Crystal & Space group & Case & lab value & Method & Remark & Result \\
\hline
Sc$_3$Y & Imm2 & - & - & r2SCAN & - & log-log slope of magnetic moment versus volume 0.08; inverse volume compressibility 51.4 GPa \\
Ca$_3$InP & C2/m & - & - & r2SCAN+rVV10 & - & mean Ca Bader volume 17.1 Å^3; mean In Bader volume 58.6 Å^3; mean P Bader volume 41.6 Å^3 \\
amorphous Ga$_2$O$_3$ & - & chlorine replacing oxygen, ⟨…⟩ over sites & - & HSE06 & this method failed its lab check; a learned potential made the glass; only 3 of 6 sites gave a value & acceptor ionization energy (−/0) 3.36 eV; (−/0) charge transition level below the CBM 0.42 eV \\
Y6SiTe3Se2 & C2/m & - & - & r2SCAN+rVV10 & - & formation enthalpy -1.70 eV/atom \\
CdHg$_2$ & I4/mmm & - & - & r2SCAN & - & plasma energy ħω_p 7.73 eV; rms electron group velocity at E$_F$ 13.8 ×10⁵ m/s; interconnect figure of merit ρλ 11.7 ×10⁻¹⁶ Ω m²; smallest principal plasma frequency 7.34 eV; plasma frequency along the direction where it is highest 8.45 eV; ρ$_{0λ}$ along the best axis 9.82 ×10⁻¹⁶ Ω m² \\
BaNi2Si & R-3m & - & - & r2SCAN & - & 300 K lattice-scattering resistivity in the basal plane 12.59 μΩ-cm; c-axis electron-phonon resistivity at 300 K 118.5 μΩ-cm; electron-phonon coupling strength λ 0.397; electron mean free path at 300 K 6.091 nm \\
Br$_2$S$_2$Y & P-1 & - & - & r2SCAN+rVV10 & - & volume per atom 31.2 Å³ per atom \\
Ba$_3$HfO$_9$Ti$_2$ & P-3m1 & neutral vacant titanium site, supercell of 30 atoms & - & SOGGA11 & doubtful: the moment doesn't fit the electron count, so bands are partly filled on this k-mesh & M$_{tot}$ per cell 1.86 μ_B; maximum atom-resolved spin moment 0.460 μ_B \\
Ga$_5$IrNb & P4/mmm & at a pressure of 5 GPa & - & r2SCAN & - & calculated band-gap energy 0.00 eV \\
C2/m As$_2$Te$_3$(001)/P4/nmm TmOI(001) & - & - & - & r2SCAN+rVV10 with HSE06 band edges & 4f levels left out & valence-band edge of As$_2$Te$_3$ above that of TmOI 1.78 eV; conduction-band edge of As$_2$Te$_3$ above that of TmOI -1.57 eV \\
AgInSe$_4$Zn$_2$ & I-4 & ion: Ag, by: vacancy, directions: 1 & - & a learned potential (on structures that it relaxed and DFT didn't) & - & activation energy for silver migration by the vacancy mechanism along the most favourable path, from a machine-learned interatomic potential 1.64 eV \\
Al$_6$O$_{12}$W & R-3 & - & - & r2SCAN & - & static dielectric constant κ 20.4 \\
GeHg$_2$S$_4$ & I-42m & - & - & GLLB-SC & doubtful & hole conductivity effective mass (directional harmonic mean) 0.428 m_e \\
Cr on GaN(000-1) & - & - & Cr on GaN: Schottky barrier for electrons = 0.53 eV (chemically cleaned, air-exposed surface, I-V) & r2SCAN with HSE06 band edges & this method failed its lab check & n-type Schottky barrier 0.66 eV; p-type Schottky barrier 2.49 eV \\
Ba$_3$GaInSn$_2$ & Imm2 & - & - & r2SCAN & - & 11 component of the elastic stiffness tensor in Voigt notation 72.9 GPa; 12 component of the elastic stiffness tensor in Voigt notation 15.7 GPa; 13 component of the elastic stiffness tensor in Voigt notation 17.9 GPa; 22 component of the elastic stiffness tensor in Voigt notation 56.0 GPa; 23 component of the elastic stiffness tensor in Voigt notation 18.0 GPa; 33 component of the elastic stiffness tensor in Voigt notation 62.3 GPa \\
Sc6SnGeS4 & C2/m & -1% uniaxial strain along [010] & - & r2SCAN & - & lattice constant a 20.14 Å; unit-cell edge length b 3.693 Å; unit-cell parameter c 6.595 Å; crystal density 4.210 g/cm3; average nearest-neighbor distance 2.637 Å; d$_{min}$(Ge–first shell) 2.705 Å \\
RhSc$_4$Zr & P4/mmm & - & - & r2SCAN & - & product of resistivity and electron mean free path along the least favourable axis 232 ×10⁻¹⁶ Ω m² \\
BiCuSe$_3$Sr & P2$_1$/m & conduction-band electrons & - & HSE06+SOC & - & Seebeck coefficient at 600 K and a carrier concentration of 1e+18 cm⁻³ -537 μV K⁻¹; Seebeck coefficient at 600 K and a carrier concentration of 1e+19 cm⁻³ -339 μV K⁻¹; Seebeck coefficient at 600 K and a carrier concentration of 1e+20 cm⁻³ -145 μV K⁻¹; Seebeck coefficient at 600 K and a carrier concentration of 1e+21 cm⁻³ -30 μV K⁻¹ \\
Sc$_2$SnZn$_5$ & Cmcm & - & - & r2SCAN & - & width of the hyperbolic frequency range 0.00 eV; mean imaginary part of the interband dielectric function from 800 to 2500 nm 44 \\
Cs$_2$HAsO$_4$·2H$_2$O & P2$_1$/c & - & - & r2SCAN & - & As 4p PDOS per atom integrated over occupied states 1.2; normalized first moment of the occupied As 4p projected density of states about the VBM -3.88 eV; O 2p PDOS per atom integrated over occupied states 5.0; normalized first moment of the occupied O 2p projected density of states about the VBM -2.14 eV \\
CuNbO$_3$ & P-1 & (010)-oriented surface, film thickness 13.5 Å & bulk CuNbO3 (C2/m): band gap = 2.0 eV & r2SCAN & - & calculated band-gap energy 1.25 eV \\
beta-K2SO4-type thallium selenate & - & - & - & r2SCAN & - & square root of the per-axis mean-square displacement (MSD) of Tl at 0 K 0.050 Å; square root of the per-axis mean-square displacement (MSD) of Se at 0 K 0.046 Å; square root of the per-axis mean-square displacement (MSD) of O at 0 K 0.086 Å \\
Cu$_2$IrTi & Pmm2 & - & - & MACE-MPA-0 (machine-learned potential) & - & incompressibility 161 GPa \\
NaPb4Ta3O12 & Im-3m & - & - & PBEsol & - & incompressibility 148 GPa \\
Rh2O3(II)-type indium oxide & - & conduction-band electrons & - & HSE06+SOC & - & Seebeck coefficient at 900 K and a carrier concentration of 1e+18 cm⁻³ -429 μV K⁻¹; Seebeck coefficient at 900 K and a carrier concentration of 1e+19 cm⁻³ -236 μV K⁻¹; Seebeck coefficient at 900 K and a carrier concentration of 1e+20 cm⁻³ -84 μV K⁻¹ \\
Ca$_4$SrTe$_5$ & I4/mmm & - & - & r2SCAN and r2SCAN+rVV10 & - & static dielectric constant κ 11.3 \\
aluminum phosphite & P6$_3$/m & T/K = 600 & - & r2SCAN & - & a-axis lattice thermal conductivity 1.5 W/mK; κ$_L$,b 1.5 W/mK; lattice thermal conductivity along the c axis 5.5 W/mK \\
CaCoZn$_3$ & Cmcm & - & - & r2SCAN & - & 11 component of the elastic stiffness tensor in Voigt notation 86.4 GPa; 12 component of the elastic stiffness tensor in Voigt notation 66.7 GPa; 13 component of the elastic stiffness tensor in Voigt notation 34.0 GPa; 22 component of the elastic stiffness tensor in Voigt notation 136 GPa; 23 component of the elastic stiffness tensor in Voigt notation 49.5 GPa; 33 component of the elastic stiffness tensor in Voigt notation 125 GPa \\
LaRu4P12 & Im-3 & - & - & r2SCAN & - & F$_{vib}$(50 K) 53 meV/atom; F$_{vib}$(100 K) 52 meV/atom; F$_{vib}$(200 K) 43 meV/atom; F$_{vib}$(298 K) 25 meV/atom; F$_{vib}$(600 K) -68 meV/atom; F$_{vib}$(1000 K) -249 meV/atom \\
Ni8Rh6Pt & P-1 & - & - & r2SCAN & - & plasma energy ħω_p 3.79 eV; rms electron group velocity at E$_F$ 2.62 ×10⁵ m/s; interconnect figure of merit ρλ 10.3 ×10⁻¹⁶ Ω m²; smallest principal plasma frequency 3.54 eV; plasma frequency along the direction where it is highest 4.02 eV; ρ$_{0λ}$ along the best axis 9.38 ×10⁻¹⁶ Ω m² \\
Al$_2$Rb$_2$S$_{10}$Si$_3$ & Fdd2 & - & - & r2SCAN+rVV10 & - & formation enthalpy -1.14 eV/atom \\
AlB2-type zirconium diboride & - & antimony replacing zirconium, sublattice concentration 1/8 & - & HSE06 & - & electronic DOS in a window of about ±0.4 eV centered on the Fermi energy 0.139 states/eV per atom \\